Computed values

Within r2SCAN, tetragonal Sn3Ru4Zr (I4/mmm) is found to have a permittivity at 633 nm (ε1) of 13 and a permittivity at 633 nm (ε2) of 17.

monoclinic ZnCuCoZr2 (P21/m) was studied in r2SCAN, where its elastic constant (C11) equals 139 GPa, its elastic constant (C12) equals 109 GPa, its elastic constant (C13) equals 81.4 GPa, its elastic constant (C22) equals 174 GPa, its elastic constant (C23) equals 87.0 GPa and its elastic constant (C33) equals 196 GPa.

Within r2SCAN, amorphous Ti52Nb48 oxide (remark: a learned potential made the glass) is found to have a static dielectric constant of 27.437.

Y3RuZn (Fmmm) was studied in r2SCAN, where its width of hyperbolic range equals 0.00 eV and its mean interband ε2 from 800 to 2500 nm equals 37.

monoclinic RuSr2IO6 (P21/c) was studied in r2SCAN, where its formation energy equals -1.76 eV/atom.

Within r2SCAN+rVV10, Rb3PtP2 (C2/c) is found to have a permittivity at 633 nm (ε1) of 6.0 and a permittivity at 633 nm (ε2) of 4.8.

Ba4PtSBr2 (P2/m) was studied in r2SCAN+rVV10, where its field gradient Vzz (S) equals 1.19 ×10²¹ V/m², its field gradient's asymmetry (S) equals 0.27, its quadrupole coupling size (S) equals 2.00 MHz and its highest NQR line (S) equals 1.01 MHz.

Within r2SCAN, cubic Zn3Ni20P6 (Fm-3m) is found to have a states at the Fermi level per eV per atom of its element (Ni 3d) of 0.30, a states at the Fermi level per eV per atom of its element (Zn 3d) of 0.004 and a states at the Fermi level per eV per atom of its element (P 3p) of 0.13.

Within r2SCAN+U, monoclinic IrNiCa2O6 (C2/m) is found to have a mean Bader charge (Ca) of 1.62 e, a mean Bader charge (Ni) of 1.40 e, a mean Bader charge (Ir) of 2.25 e and a mean Bader charge (O) of -1.15 e.

monoclinic Ga3O4 (C2/m) (temperature: 300) was studied in r2SCAN, where its lattice thermal conductivity in its best direction at 300 K by the Boltzmann equation in r2SCAN equals 23.13 W/(m K), its mean lattice thermal conductivity with one isotope of each element at 300 K by the Boltzmann equation in r2SCAN equals 14.13 W/(m K), its share of the heat-carrying phonons' scattering that is by four-phonon collisions at 300 K by the Boltzmann equation in r2SCAN equals 5.0 %, its free path beyond which half of the heat is carried at 300 K by the Boltzmann equation in r2SCAN equals 86.4 nm, its lattice thermal conductivity along a at 300 K by the Boltzmann equation in r2SCAN equals 9.60 W/(m K) and its lattice thermal conductivity along b at 300 K by the Boltzmann equation in r2SCAN equals 23.13 W/(m K).

Within r2SCAN, Ca2MgZn4In3 (P-4m2) is found to have a colour CIELAB (L*) of 81, a colour CIELAB (a*) of -3, a colour CIELAB (b*) of 2 and a colour CIELAB (C*) of 4.

trigonal CrBe2Ac3O8 (P-3m1) was studied in r2SCAN+U, where its nearest neighbours (Be–O) equals 1.55 Å, its nearest neighbours (Cr–O) equals 2.00 Å and its nearest neighbours (Ac–O) equals 2.31 Å.

rhombohedral PdRaCl6 (R-3m) was studied in r2SCAN+rVV10, where its volume equals 25.7 Å³/atom.

rhombohedral AlSc6N7 (R-3) was studied in r2SCAN, where its lattice constant a equals 8.314 Å, its lattice constant c equals 7.699 Å, its density equals 4.267 g/cm³ and its mean distance to the nearest neighbour equals 2.188 Å.

Within r2SCAN+DMFT at 600 K with a fixed double counting, paramagnetic, rhombohedral Rh5Fe3Si2 (R-3m) (double counting: fixed, bands: r2scan, kelvin: 600) is found to have a paramagnet's gap by DMFT of 0.0 eV, a paramagnet's largest lasting local moment along one axis by DMFT of 2.81 μB and a largest instantaneous local moment along one axis by DMFT of 2.96 μB.

tetragonal MgNaKTe2 (I-4m2) was studied in r2SCAN+rVV10, where its volume equals 33.2 Å³/atom.

Within r2SCAN+rVV10, monoclinic BaP2 (Pc) is found to have a mean Bader charge (Ba) of 1.37 e and a mean Bader charge (P) of -0.69 e.

HfTi2MoN4 (P3m1) was studied in HISS, where its calculated band gap equals 0.00 eV.

Experiment gives Fe2SiO4 (Pnma) a density of 4.4 g/cm³ (300 K). fayalite (ferrous orthosilicate) was studied in r2SCAN+U, where its energy above hull equals 0.0 meV/atom and its density equals 4.37 g/cm³.

trigonal B2PS (P-3m1) was studied in HSE06, where its calculated least direct gap equals 3.17 eV.

Within HSE06, orthorhombic CoAgCa2F8 (Cmmm) is found to have a calculated gap of one spin of 5.60 eV.

GaCr(BO3)2 (R-3) was studied in GW (G₀W₀@r2SCAN), where its calculated band gap equals 4.95 eV.

Within r2SCAN, tetragonal Ag2RuY3 (P4/mmm) is found to have a permittivity at 633 nm (ε1) of -2.5 and a permittivity at 633 nm (ε2) of 13.

Experiment gives BaZrS3 (Pnma) a band gap of 1.85 eV (distorted perovskite, ceramic, optical measurement). Within HSE06, perovskite BaZrS3 (Pnma) is found to have a calculated band gap of 1.80 eV.